Computed values

Task: estimate the r2SCAN result for orthorhombic Ba1 Pb6 Pt2 Sr1 (Amm2, #38).
Answer: volume 29.7 Å3/atom

Task: estimate the SevenNet-l3i5 (machine-learned potential) result for monoclinic Al1 As2 Ga2 P1 (C2/m, #12).
Answer: volume 18.4 Å3/atom

Task: estimate the r2SCAN result for MgVO3 (Cmcm).
Answer: volume 13.8 Å3/atom
Measurements on MgVO3 (Cmmm) find a volume of 13.88 Å³/atom (diffraction).

Q: What does r2SCAN give for Au3Sb2 (R-3m)?
A: The volume is 22.4 Å3/atom.